DFT results

| compound | space group | system | experiment | theory | remark | result |
|---|---|---|---|---|---|---|
| La₃Pd₂Ru | P4/mmm | - | - | r2SCAN | - | n(La 5d) per atom summed over filled states 2.1; occupied La 5d band center relative to the Fermi level -2.36 eV; n(La 4f) per atom summed over filled states 0.2; occupied La 4f band center relative to the Fermi level -1.97 eV; n(Ru 4d) per atom summed over filled states 7.4; occupied Ru 4d band center relative to the Fermi level -1.76 eV |
| Mn₄TaZr | R3m | - | - | r2SCAN | - | ħω_p 3.02 eV; root-mean-square Fermi velocity 2.93 ×10⁵ m/s; ρλ 16.8 ×10⁻¹⁶ Ω m²; lowest free-carrier plasma energy 2.87 eV; max. plasma freq. 3.29 eV; resistivity–mean free path product along the best axis 15.0 ×10⁻¹⁶ Ω m² |
| Ag₄CuGa₄ | I4/mmm | - | - | r2SCAN | - | bare conduction-electron plasma energy E_p 7.12 eV; minimum unscreened plasma energy over polarizations 6.42 eV; lowest bulk plasmon energy 10.77 eV; −ε′/ε″ (633 nm) 1.1; total solar absorptance of an opaque surface 21 %; visible transmittance T_vis at a film thickness of 10 nm 17 % |
| Y2Rh9B6 | P6/mmm | - | - | r2SCAN | - | L* 74; a* value 2; b* 8; chroma (C*_ab) 9 |
| Ge₂Ni₃ | Pmma | - | - | r2SCAN | - | elastic modulus c44 93.1 GPa; elastic modulus c55 62.7 GPa; elastic modulus c66 89.0 GPa |
| LiNa₄Ni₅O₁₀ | C2/m | - | - | r2SCAN+U | - | maximum sphere-projected spin moment 1.02 μB |
| MgNiCm2O6 | R-3 | - | - | r2SCAN+U | - | average Bader volume per Mg atom 4.2 Å^3; average Bader volume per Ni atom 6.4 Å^3; Bader basin volume averaged over Cm sites 16.1 Å^3; average Bader volume per O atom 11.3 Å^3 |
| AuPd₆Zn₂ | - | (010) film, about 11 Å thick ({001} on the underlying tetragonal axes) | - | HSE06 | doubtful | N(E) within ~0.2 eV of E_F 0.353 states/eV per atom |
| CaIrSr₂ | Pnma | - | - | r2SCAN | - | reflectivity at 450 nm 46 %; reflectivity at 550 nm 48 %; reflectivity at 633 nm 49 %; reflectivity at 650 nm 48 % |
| BeLa₁₂Ni₂₃Rh₃₆ | P-6m2 | - | - | PBEsol | - | shear modulus μ 77 GPa; Young's modulus 203 GPa |
| B₄CaW | Pbam | - | - | r2SCAN | - | imaginary part of the interband dielectric function at 0.5 eV 34; imaginary part of the interband dielectric function at 0.75 eV 17; imaginary part of the interband dielectric function at 1 eV 15; imaginary part of the interband dielectric function at 1.25 eV 18; imaginary part of the interband dielectric function at 1.5 eV 12; imaginary part of the interband dielectric function at 2 eV 17 |
| kesterite-type Ag₂GeSe₄Zn | - | at 300 K | - | r2SCAN | - | force from third-order IFCs as % of that from second-order IFCs at classical thermal displacements 23; percentage contribution of four-phonon processes to the scattering of heat-carrying phonons 33; Wigner coherence term as a percentage of total κ_L 23 |
| rutile O₂Sn | - | nitrogen diffusing interstitially, singly positive, unpaired electrons: 2 | - | r2SCAN | If the spin changes on the way, to 0 unpaired electrons, the barrier in r2SCAN could be as low as 1.06 eV; If the spin changes on the way, to 0 unpaired electrons, the barrier in HSE06 could be as low as 1.03 eV | migration barrier along [1 -1 0] 1.34 eV; upper bound for the barrier height of long-range 3-D migration 1.86 eV |
| Al₃Ga₂P₂Sb₃ | R3m | at 1.5 GPa | - | r2SCAN | without LO-TO splitting | maximum zone-center phonon frequency (no LO-TO splitting) 392 cm^-1 |
| Mg₃S₂Se₄Sn₃ | P-3m1 | - | - | optB88-vdW | - | N(E) within ~0.4 eV of E_F 0.107 states/eV per atom |
| AuGa₃Mg₃Pd₂ | P-62m | - | - | HSE06 | - | computed band-gap energy 0.0 eV |
| La₂O₆PdZn | R-3 | - | - | r2SCAN | - | distance to the convex hull 9 meV per atom; cohesive energy 5.46 eV atom⁻¹; mass per unit volume 7.33 g cm⁻³ |
| B₄ErNi | Pbam | - | - | r2SCAN | - | bulk modulus B 210 GPa |
| NaNb₃O₈ | Ia-3 | - | NaNb3O8 (Pmmn): volume 14.05 Å³/atom (diffraction) | HSE06 | - | volume per atom 11 A^3/atom |
| Ge₂Na₂S₆Zn | Cc | - | - | r2SCAN+rVV10 | - | formation energy per atom -0.8 eV atom⁻¹ |
| Ba₃Br₂Sn | Immm | - | - | r2SCAN+rVV10 | - | computed band-gap energy 0.0 eV |
| amorphous Hf56Si29Sc15 oxide | - | - | - | r2SCAN+rVV10 | a learned potential made the glass | phonon heat capacity C_v(500 K) in the harmonic approximation 0.430 J g⁻¹ K⁻¹; phonon heat capacity C_v(600 K) in the harmonic approximation 0.449 J g⁻¹ K⁻¹ |
| C₂₆H₁₀F₂N₄Se₂ | P-1 | - | - | r2SCAN+rVV10 | - | elastic modulus c44 9.5 GPa; elastic modulus c55 6.2 GPa; elastic modulus c66 8.6 GPa; elastic modulus c14 -0.3 GPa; elastic modulus c15 0.9 GPa; elastic modulus c16 -2.2 GPa |
| LaSe₆Y₃ (0 0 1) surface | P2₁/m | Se termination above YSe, from the bulk band edges | - | HSE06 | - | surface electron affinity (EA) 3.8 eV |
| NiPZr₂ | Amm2 | - | - | r2SCAN | - | volume-normalized absorption cross section of a small nanosphere in water (400–700 nm) 15 μm²/μm³; volume-normalized absorption cross section of a small nanosphere in water (700–1350 nm) 5.5 μm²/μm³ |
| Cs₂Li₂Se₄Th | C2/m | - | - | r2SCAN+rVV10 | - | energy offset between the first and second valence bands 0.21 eV |
| FeNi2AuN | P4/mmm | - | - | HSE06 | - | computed band-gap energy 0.0 eV |
| AgCo₉Cu₂ | P-1 | P-1 order with 67% unlike pairs | - | r2SCAN | - | N(E) within ~0.4 eV of E_F 0.799 states/eV per atom; spin polarisation of the electronic states near the Fermi level -68.36 %; largest local magnetic moment (spin contribution) 1.991 μB |
| CoNaNiO₆V | C2 | - | - | r2SCAN+U | - | formation energy per atom -1.6 eV atom⁻¹ |
| CaAuAl4 | Cmcm | - | - | r2SCAN | - | elastic modulus c11 145 GPa; elastic modulus c12 37.7 GPa; elastic modulus c13 62.9 GPa; elastic modulus c22 186 GPa; elastic modulus c23 40.8 GPa; elastic modulus c33 115 GPa |
| GeO₄Ti | P2₁/c | substitutional chlorine impurity at the oxygen site, site 4e at 0.35 0.7 0.66 | - | HSE06 | further charges may be stable | (0/+) defect level above the top of the valence band 3.06 eV; (0/+) defect level below the bottom of the conduction band 0.16 eV |
| O₈P₂SrZr | P-1 | substitutional hafnium impurity at the zirconium site, 1 in 4 | - | HSE06 | doubtful: the cell isn't fully relaxed | computed widest DOS gap near the Fermi level E_F 6.170 eV; computed E_gap (HOMO-LUMO) 6.170 eV |